formula	symmetry	system	theory	remark	result	measured
SrMg2Rh2	I4/mmm, no. 139	substitutional calcium impurity at the magnesium site, 25% Ca	r2SCAN meta-GGA	-	average DOS within approximately ±0.4 eV of the Fermi level 0.524 states/eV per atom	-
La3RhAl3Sn2	P31m	Ge substituting for Sn, 1 in 6	DFT (PBEsol)	-	average DOS within approximately ±0.4 eV of the Fermi level 0.479 states/eV per atom	-
RhAg7	Fm-3m, no. 225	-	r²SCAN+SOC	-	average DOS within approximately ±0.4 eV of the Fermi level 0.407 states/eV per atom	-
W2MnB2	P4/mbm, no. 127	-	HSEsol	not the ground state	average DOS within approximately ±0.4 eV of the Fermi level 0.236 states/eV per atom; DOS spin polarization near EF 17.24 %; largest on-site spin moment 3.189 μB	-
Cu2PdGeSe4	I-42m, no. 121	substitutional antimony impurity at the selenium site, 1 in 16	r²SCAN+SOC	-	average DOS within approximately ±0.4 eV of the Fermi level 0.508 states/eV per atom	-
L10 FePd	-	spins parallel	DFT (PBEsol)	-	average DOS within approximately ±0.4 eV of the Fermi level 0.743 states/eV per atom; DOS spin polarization near EF -58.43 %; largest on-site spin moment 2.875 μB	FePd (P4/mmm): ordered moment 3.01 μB (for Fe, extrapolated from room temperature to 0 K, by neutron diffraction)
monoclinic wolframite-type CuWO4	P2/c	-	DFT (PBEsol)	not the ground state	average DOS within approximately ±0.4 eV of the Fermi level 0.324 states/eV per atom; DOS spin polarization near EF -44.16 %; arithmetic mean of the Voigt and Reuss shear moduli 41.52 GPa; modulus of elasticity (Hill average) 111.5 GPa; largest on-site spin moment 0.617 μB; Poisson's ratio (Hill) 0.342	CuWO4 (triclinic cuproscheelite, P-1): ordered moment 0.67 μB (for Cu)
BaSrPdAl	R3m	-	optB88-vdW	-	average DOS within approximately ±0.4 eV of the Fermi level 0.902 states/eV per atom	-
hexagonal ScRuSi	-	-	HSE06 hybrid DFT	-	average DOS within approximately ±0.4 eV of the Fermi level 0.148 states/eV per atom	-
Ga2B5As2Sb5	R3m, no. 160	-	vdW-DF3-opt2	-	average DOS within approximately ±0.4 eV of the Fermi level 0.152 states/eV per atom	-
CaY2Ag2Au	I4mm, no. 107	-	DFT (PBEsol)	-	average DOS within approximately ±0.4 eV of the Fermi level 0.677 states/eV per atom	-
HfNb2Se6	-	sheet	HSE06 hybrid DFT	-	average DOS within approximately ±0.4 eV of the Fermi level 0.396 states/eV per atom	-
Y4IrTe3	Cmmm	Imma order	r2SCAN meta-GGA	doubtful: a label or description may not fit the structure that was computed	average DOS within approximately ±0.4 eV of the Fermi level 0.618 states/eV per atom; energy difference ΔE with respect to the Cmmm ordered configuration -0.001 meV atom⁻¹	-
Ti2In	I4/mmm, no. 139	-	HISS	-	average DOS within approximately ±0.4 eV of the Fermi level 0.555 states/eV per atom; second-order elastic constant C11 105.2 GPa; second-order elastic constant C12 181.2 GPa; second-order elastic constant C13 107.2 GPa; second-order elastic constant C33 151.3 GPa; second-order elastic constant C44 115.2 GPa	-
La2Ni3AgSi4	P-4m2, no. 115	neutral silver antisite on the silicon site (site 1 of 3), 30-atom cell	DFT (PBEsol)	-	average DOS within approximately ±0.4 eV of the Fermi level 0.584 states/eV per atom	-
Ti5TaC5	P-1, no. 2	neutral tantalum antisite on the titanium site (site 2 of 3), 33-atom cell	WC	doubtful: the average over energy may be far from the value at the Fermi level itself, and can even change the other way	average DOS within approximately ±0.4 eV of the Fermi level 0.367 states/eV per atom	-
TaNb14Mo	P4/mmm	neutral Nb vacancy (site 1 of 5), 32-atom cell	HSE06 hybrid DFT	-	average DOS within approximately ±0.4 eV of the Fermi level 1.009 states/eV per atom	-
fcc Rh	-	-	r2SCAN meta-GGA	-	average DOS within approximately ±0.4 eV of the Fermi level 1.357 states/eV per atom; arithmetic mean of the Voigt and Reuss shear moduli 168.1 GPa; modulus of elasticity (Hill average) 421.0 GPa; second-order elastic constant C11 455.1 GPa; second-order elastic constant C12 197.5 GPa; second-order elastic constant C44 200.9 GPa	shear modulus 153 GPa, Young's modulus 378.54 GPa, C11 413 GPa (single crystal), C12 194 GPa (fcc, 300 K), C44 184 GPa (single crystal)
L12 Ni3In	-	-	r2SCAN meta-GGA	-	average DOS within approximately ±0.4 eV of the Fermi level 0.742 states/eV per atom; DOS spin polarization near EF -50.84 %; largest on-site spin moment 0.339 μB	-
Nb3TaC3	Cmcm, no. 63	-	DFT (PBEsol)	-	average DOS within approximately ±0.4 eV of the Fermi level 0.456 states/eV per atom	-
TaMo3Ge7Si	Pm, no. 6	neutral molybdenum antisite on the germanium site (next to 4 Ge, 3 Mo and 1 Ta), 24-atom cell	DFT-LDA	-	average DOS within approximately ±0.4 eV of the Fermi level 0.296 states/eV per atom	-
theta-TaN	P-6m2, no. 187	substitutional palladium impurity at the tantalum site, 25% Pd	BEEF-vdW	-	average DOS within approximately ±0.4 eV of the Fermi level 0.328 states/eV per atom	-
ScCu4ZnAl2	P4/mmm, no. 123	substitutional silicon impurity at the aluminum site (8-fold site), 1 in 8	r2SCAN meta-GGA	-	average DOS within approximately ±0.4 eV of the Fermi level 0.362 states/eV per atom	-
ordered HfSi0.75Ge0.25	Pm, no. 6	-	AM05	-	average DOS within approximately ±0.4 eV of the Fermi level 0.270 states/eV per atom; E_mix (ref. HfSi and HfGe, both Pnma) 5.519 meV atom⁻¹	-
Cu2Al3	P-3m1, no. 164	substitutional scandium impurity at the copper site, 1 in 18	AM05	-	average DOS within approximately ±0.4 eV of the Fermi level 0.331 states/eV per atom	-
La6CoTe2	P31m, no. 157	-	r2SCAN meta-GGA	-	average DOS within approximately ±0.4 eV of the Fermi level 1.038 states/eV per atom	-
ordered Sr0.5Ca0.5Pt3In2	P6/mmm, no. 191	-	DFT (PBEsol)	doubtful	average DOS within approximately ±0.4 eV of the Fermi level 0.280 states/eV per atom	-
Y2CS	R-3m, no. 166	-	rev-vdW-DF2	-	average DOS within approximately ±0.4 eV of the Fermi level 0.182 states/eV per atom	-
ordered SnMoS0.5Se3.5	P3m1, no. 156	on the lattice of Ti2Mo2SSe7	rVV10	-	average DOS within approximately ±0.4 eV of the Fermi level 0.432 states/eV per atom	-
Hf2Zr2C2SeS	P-6m2	1 + 1 superlattice	DFT (PBEsol)	-	average DOS within approximately ±0.4 eV of the Fermi level 0.213 states/eV per atom	-
V4GeSe8	F-43m, no. 216	substitutional gallium impurity at the germanium site, 1 in 4	r2SCAN meta-GGA	-	average DOS within approximately ±0.4 eV of the Fermi level 0.373 states/eV per atom; DOS spin polarization near EF 84.03 %; largest on-site spin moment 1.866 μB	-
Hf2VN3	P-3m1, no. 164	substitutional tungsten impurity at the vanadium site, 1 in 4	HSE12s	doubtful	average DOS within approximately ±0.4 eV of the Fermi level 0.281 states/eV per atom	-